compound	space group	case	theory	remark	result	observed
monoclinic TiW	P2₁/m	-	r2SCAN meta-GGA	-	Drude plasma energy ħΩ_p 4.02 eV; Fermi-surface rms average of v_F 2.69 ×10⁵ m/s; product of electrical resistivity ρ and carrier mean free path λ 9.21 ×10⁻¹⁶ Ω m²; smallest intraband plasma frequency 3.48 eV; highest plasma frequency ω_p in any direction 4.87 eV; ρλ product along the best axis 6.40 ×10⁻¹⁶ Ω m²	-
cubic V₃AlH₃	Pm-3n	-	r2SCAN meta-GGA	-	Drude plasma energy ħΩ_p 3.88 eV; Fermi-surface rms average of v_F 3.93 ×10⁵ m/s; product of electrical resistivity ρ and carrier mean free path λ 13.0 ×10⁻¹⁶ Ω m²	-
orthorhombic C₆H₆NO₅P	Fdd2	-	r2SCAN+rVV10 shifted to the HSE06 gap	-	long-wavelength refractive index 1.72; electronic part of the relative permittivity (ε_el) 2.97; real part of the complex refractive index at 589 nm 1.76; Δn (long-wavelength limit) 0.152; birefringence at a wavelength of 589 nm 0.165; Abbe value 30	-
Sn₀.₇₅Mn₀.₂₅S	Pnma	randomly substituted solid solution	r2SCAN+rVV10	The cell didn't keep the structure that is given, since its atoms moved up to 1.4 Å from their sites, so its values are those of a distorted form	V/N 23 Å3/atom	-
C14H12N2O4	P-1	-	r2SCAN+rVV10	-	mean Bader charge on carbon atoms 0.38 e; mean Bader charge on hydrogen atoms 0.19 e; mean Bader charge on oxygen atoms -1.24 e; mean Bader charge on nitrogen atoms -1.34 e	-
triclinic Ba₄Ti₁₁O₂₆	P1	-	r2SCAN meta-GGA	-	elastic constant C44 46.3 GPa; elastic constant C55 77.8 GPa; elastic constant C66 73.7 GPa; elastic constant C14 -9.1 GPa; elastic constant C15 -1.6 GPa; elastic constant C16 3.3 GPa	-
tetragonal V₃Fe₂	P4/mmm	-	r2SCAN meta-GGA	-	imaginary part of the interband dielectric function at 3 eV 23; imaginary part of the interband dielectric function at 5 eV 9.1	-
tetragonal Co₃MnN₄	I-42m	-	r2SCAN meta-GGA	-	Drude plasma energy ħΩ_p 2.44 eV; Fermi-surface rms average of v_F 2.74 ×10⁵ m/s; product of electrical resistivity ρ and carrier mean free path λ 24.3 ×10⁻¹⁶ Ω m²; smallest intraband plasma frequency 2.27 eV; highest plasma frequency ω_p in any direction 2.52 eV; ρλ product along the best axis 23.4 ×10⁻¹⁶ Ω m²	-
TaMoTe4	Amm2	-	rev-vdW-DF2	-	V/N 26 Å3/atom	-
monoclinic MnIr₂Ga₈	C2/m	-	r2SCAN meta-GGA	-	d ln μ/d ln V of the magnetic moment μ 3.26; bulk modulus B 90.1 GPa	-
InB3N4	P-43m	+2% biaxial strain in the (111) plane, other dimensions held	SCAN	-	strain energy per atom 11.35 meV/atom; direction-averaged in-plane stress σ_ip (positive for tension) 11.73 GPa	-
orthorhombic Co₃Ni₄Pt₄	Immm	-	r2SCAN meta-GGA	-	Co–Pt nearest-neighbor distance 2.54 Å; Co–Ni nearest-neighbor distance 2.55 Å; closest Ni–Ni contact distance 2.55 Å; Ni–Pt nearest-neighbor distance 2.55 Å	-
rhombohedral Na₃Tl₃VBr₈	R-3m	-	r2SCAN+U+rVV10	-	valence-band effective DOS at 300 K 4.7e+20 cm⁻³; splitting between the top valence band and the next same-spin band 0.00 eV; E_VBM − E_VBM(opposite spin) 0.73 eV	-
TiAl (101)/HfO₂ (101) (tetragonal zirconia type) interface	-	-	r2SCAN+rVV10	this method failed a lab check: a work of adhesion's change between two substrates	ideal work of separation 1.62 J m⁻²; W_ad (capped at 2γ_metal) 1.62 J m⁻²; contact angle 102 degrees	-
tetragonal Zr₃Co₂Zn(102) slab	P4/mmm	-	r2SCAN meta-GGA	-	surface formation energy 2.0 J m⁻²	-
monoclinic C₅H₁₀N₂O	Cc	-	r2SCAN+rVV10	-	V/N 9 Å3/atom	volume = 9.34 Å³/atom (200 K, diffraction)
orthorhombic CeIrGe	Pnma	-	r2SCAN meta-GGA	-	germanium 4s occupation number per atom 1.3; normalized first moment of the occupied Ge 4s projected density of states about E_F -9.00 eV; germanium 4p occupation number per atom 2.7; normalized first moment of the occupied Ge 4p projected density of states about E_F -3.21 eV	-
In3Ga12Al	P4/mmm	-	r2SCAN meta-GGA	-	hyperbolic window width 0.00 eV; mean imaginary part of the interband dielectric function from 800 to 2500 nm 108	-
orthorhombic CaZnO₂	Pna2₁	V_O defect, 4a (0.1, 0.14, 0.45)	r2SCAN with HSE06 band edges	further charges may be stable	number of unpaired electrons in the +2 charge state 0.00; number of unpaired electrons in the +1 charge state 1; number of unpaired electrons in the 0 charge state 0.00	-
monoclinic Na₂Ca₂RuNb₃O₁₂	P2₁/m	double counting: following, bands: r2scan, kelvin: 600	r2SCAN+DMFT at 600 K	-	proportion of states on the magnetic ions at the poorer edge of the DMFT band gap, defined as 0 if the gap is absent or set by a broad band 0.00 %	-
K₂PtCl₄ (001) [P4/mmm] with a Sc₄C₃ (100) [I-43d] overlayer	-	-	r2SCAN+rVV10	-	ideal work of separation 2.01 J m⁻²; minimum distance across the interface d_min 2.58 Å; interface dipole 1.91 eV	-
monoclinic TlSbP₂Se₆	P2₁	-	r2SCAN+rVV10	-	elastic constant C44 18.2 GPa; elastic constant C55 13.6 GPa; elastic constant C66 10.8 GPa; elastic constant C15 2.8 GPa; elastic constant C25 -0.3 GPa; elastic constant C35 1.1 GPa	-
orthorhombic YAg₅Zn₂	Immm	-	r2SCAN meta-GGA	-	unscreened Drude plasma energy 5.49 eV; minimum unscreened plasma energy over polarizations 5.17 eV; energy of the lowest plasmon mode 8.93 eV; LSPR quality factor −ε′/ε″ (λ = 633 nm) 1.5; solar energy absorption of an opaque layer 26 %; VLT (10 nm film) 40 %	-
tetragonal La₂NiAu₃Al₄	P-4m2	-	r2SCAN meta-GGA	-	unscreened Drude plasma energy 4.25 eV; minimum unscreened plasma energy over polarizations 2.85 eV; energy of the lowest plasmon mode 12.80 eV; LSPR quality factor −ε′/ε″ (λ = 633 nm) 0.19; solar energy absorption of an opaque layer 40 %; VLT (10 nm film) 31 %	-
orthorhombic MgPtAl₂	Cmcm	-	r2SCAN meta-GGA	-	bulk resistivity times mean free path along the axis where the product is largest 21.0 ×10⁻¹⁶ Ω m²	-
hexagonal ordered In₀.₂₅Ga₀.₇₅Se	P6₃mc	V_Ga defect, 2a (0, 0, 0.08)	HSE06 hybrid DFT	-	transition level ε(0/-1) measured from the VBM 0.06 eV; transition level ε(0/-1) measured down from the CBM 1.49 eV	-
monoclinic K₃Y₂PuSe₆	C2/m	-	r2SCAN+rVV10	-	m_e* along b 6.3 m0; electron effective mass at 8° from the a axis 29 m0	-
PdNi	Cmcm	spins alternating (001) planes	PBEsol+SOC	-	theoretical E_gap 0.0 eV	-
FeIrGa	P-62m	-	r2SCAN meta-GGA	-	density of states at the Fermi level 0.36 per eV per atom	-
As₂Se₃ (010) [P2₁/c] with a Pd₁₆S₇ (110) [I-43m] overlayer	-	-	r2SCAN+rVV10	this method failed a lab check: work of separation	ideal work of separation 1.39 J m⁻²	-
C5H15Cl2NPW	P-1	-	HSE06 hybrid DFT	-	theoretical E_gap 3.2 eV	-
tetragonal ordered AlP₀.₅As₀.₅	P-4m2	under uniaxial strain of +2.4% in the [001] direction, other dimensions fixed	DFT-LDA	-	strain energy per atom 4.538 meV/atom; uniaxial normal stress (compression negative) 2.886 GPa	-